First-principles data

According to r²SCAN, BaAg3Ga2 (P6/mmm) has a resistivity times mean free path along worst axis of 16.4 ×10⁻¹⁶ Ω m².
At the r²SCAN level, ScPt2Sn2 (P21/m, no. 11) shows a mean Bader basin volume (Sc) of 10.9 Å³, a mean Bader basin volume (Pt) of 25.2 Å³ and a mean Bader basin volume (Sn) of 21.0 Å³.
At the r2SCAN+rVV10 with HSE06 band edges level, a vanadium substitutional on Ge in GeSiS3 (P21/c, no. 14) (remark: further charges may be stable) shows a transition level above valence band (+1/0) of 0.80 eV, a transition level below conduction band (+1/0) of 2.10 eV, a transition level above valence band (0/-2) of 2.33 eV and a transition level below conduction band (0/-2) of 0.57 eV.
At the r²SCAN level, K2AlO2F (P-3m1) shows a volume of 12.7 Å³ per atom.
At the r²SCAN level, LAO (LaAlO3) (Imma, no. 74) shows a field gradient Vzz (La) of -2.76 ×10²¹ V/m², a field gradient's asymmetry (La) of 0.69, a quadrupole coupling size (La) of 13.8 MHz, a highest NQR line (La) of 2.80 MHz, a field gradient Vzz (Al) of 0.039 ×10²¹ V/m² and a field gradient's asymmetry (Al) of 0.86. Experimentally, LaAlO3 (R-3c) has a quadrupole coupling of 7.1 MHz (for La, give or take 0.4, for ¹³⁹La, by nuclear magnetic resonance, on a powder).
At the r2SCAN+rVV10 level, Ba7SrPd3 (Cm) shows a calculated band gap of 0.00 eV.
At the r²SCAN level, CuAg4Ga2 (Cmmm) shows a states at the Fermi level of 0.29 per eV per atom.
At the r²SCAN level, Fe2Co (Cmmm, no. 65) shows a states at the Fermi level of 0.36 per eV per atom.
According to TM, a Ru substitutional on Fe in Fe2Si3 (P-3m1, no. 164) (1 in 18) (remark: doubtful: it includes the strain energy of another functional's geometry) has a substitution energy of 0.30 eV.
According to r²SCAN, LaPd5Au2 (I4/mmm, no. 139) has an elastic constant (C11) of 176 GPa, an elastic constant (C12) of 92.2 GPa, an elastic constant (C13) of 130 GPa, an elastic constant (C33) of 167 GPa, an elastic constant (C44) of 58.9 GPa and an elastic constant (C66) of 29.2 GPa.
According to r²SCAN, Ca2Ni2Rh (Immm) has a unscreened plasma energy of free electrons of 3.51 eV, a least unscreened plasma energy over polarisations of 1.61 eV, a lowest plasmon of 8.72 eV, a sunlight absorbed by an opaque piece of 44 %, a daylight through a 10 nm film of 26 % and a width of hyperbolic range of 0.19 eV.
At the GGA-PBEsol level, Ba3Al3Ge2SbO14 (P321) shows an elastic constant C33 of 176.4 GPa, an elastic constant C44 of 57.33 GPa, a Poisson's ratio (Hill average) of 0.304, a longitudinal speed of sound in a polycrystal of 5.689 km/s, a transverse speed of sound in a polycrystal of 3.020 km/s and an elastic Debye temperature of 416.3 K.
According to r2SCAN+rVV10, ordered SrSe0.2S0.8 (C2/m, no. 12) (at 300 K) has a lattice thermal conductivity within one 100 nm grain (a) of 4.3 W/(m K), a lattice thermal conductivity within one 100 nm grain (b) of 5.0 W/(m K) and a lattice thermal conductivity within one 100 nm grain (c) of 4.4 W/(m K).
According to rVV10, Te4Sb3AsCl4 (Cm, no. 8) (-3% biaxial strain in the (001) plane) has a volume of 30.7 Å³ per atom.
At the r²SCAN level, a random alloy of Cu0.746Al0.254 (Fm-3m) shows a volume of 12.2 Å³ per atom.
At the r²SCAN level, PdBe4Al (F-43m) shows a mean Bader charge (Pd) of -2.56 e, a mean Bader charge (Be) of 1.29 e and a mean Bader charge (Al) of 1.52 e.
According to r2SCAN with HSE06 band edges, a N vacancy in thorium nitride fluoride (ThNF) (R-3m, no. 166) (in the growth that favours it most) has a formation energy with Fermi level in mid gap of -0.04 eV.
At the mBEEF level, Hf3SnO8 (I-42m, no. 121) (+2.4% biaxial strain in the (001) plane) shows an energy relative to the unstrained cell of 20.09 meV/atom and a mean in-plane stress, positive in tension of 12.32 GPa.
According to r2SCAN+rVV10 with HSE06 band edges, the NaF(100)/tetragonal PbTiO3(100) interface has a valence offset (film less substrate) of -3.46 eV and a conduction offset (film less substrate) of 2.52 eV.
At the r²SCAN level, Ba2TiTaO6 (P4/mmm, no. 123) (plane: (0 0 1), along: 1 0 0) shows an ideal shear strength of the (001) planes along a of 20.4 GPa and a shear strain at the peak stress of 22 %.
According to r²SCAN, Rh5Ir (Amm2, no. 38) has a plasma frequency of 7.13 eV, a rms Fermi velocity of 4.27 ×10⁵ m/s, a resistivity times mean free path of 4.44 ×10⁻¹⁶ Ω m², a lowest plasma frequency of 6.33 eV, a highest plasma frequency of 7.91 eV and a resistivity times mean free path along best axis of 3.42 ×10⁻¹⁶ Ω m².
At the r²SCAN level, Ti6NiPd5 (C2/m, no. 12) shows a log moment slope with log volume of 1.00.
According to GLLB-SC, Hg2GeTe4 (I-42m, no. 121) has a mean electron effective mass of 0.08 electron masses.
At the r²SCAN level, ordered AlAs0.5P0.5 (P-4m2, no. 115) (at 300 K) shows a frequency below which heat is carried (50%) of 73 cm-1 and a frequency below which heat is carried (90%) of 158 cm-1.
According to r2SCAN+rVV10, K3Ac2ScS6 (C2/m) has an electron density of states mass of 1.1 m_e, an effective density of conduction states at 300 K of 2.8e+19 per cm³, a distance to the next conduction band of 0.30 eV, a hole mass of 2.4 m_e, a hole density of states mass of 3.6 m_e and an effective density of valence states at 300 K of 1.7e+20 per cm³.
According to r²SCAN, magnesium telluride (MgTe) (F-43m, no. 216) (temperature: 300) has a lattice thermal conductivity in its best direction at 300 K by the Boltzmann equation in r2SCAN of 18.10 W/(m K), a mean lattice thermal conductivity with one isotope of each element at 300 K by the Boltzmann equation in r2SCAN of 19.19 W/(m K), a share of the heat-carrying phonons' scattering that is by four-phonon collisions at 300 K by the Boltzmann equation in r2SCAN of 18.7 %, a free path beyond which half of the heat is carried at 300 K by the Boltzmann equation in r2SCAN of 124.6 nm, a lattice thermal conductivity along a at 300 K by the Boltzmann equation in r2SCAN of 18.10 W/(m K) and a lattice thermal conductivity along b at 300 K by the Boltzmann equation in r2SCAN of 18.10 W/(m K).
At the r²SCAN level, La4AgAl3 (P4/mmm, no. 123) shows a reflectance (450 nm) of 64 %, a reflectance (550 nm) of 58 %, a reflectance (633 nm) of 64 % and a reflectance (650 nm) of 64 %.
At the r²SCAN level, a self-trapped hole (STH) in K2ZnSb(SH)S3 (P-1, no. 2) shows a trapping energy of 0.25 eV, a level above valence band of 0.93 eV and a distortion energy of 0.68 eV.
At the HSE level, Ba6P3N (R-3) shows a calculated band gap of 1.37 eV.
According to r²SCAN, GdYAg2O4 (P-3m1, no. 164) has a mean spins with what they induce (Gd) of 7 μB.
According to r2SCAN with HSE06 band edges, F on O's site in SiO2 (C2221) (site 8c at 0.16 0.22 0.95) has a transition level above valence band (+1/0) of 4.78 eV, a transition level below conduction band (+1/0) of 2.71 eV, a transition level above valence band (0/-1) of 5.29 eV and a transition level below conduction band (0/-1) of 2.20 eV.
According to DFT-LDA, LuInSe2 (R-3m) (remark: doubtful: it includes the strain energy of another functional's geometry) has a formation energy of -1.22 eV per atom.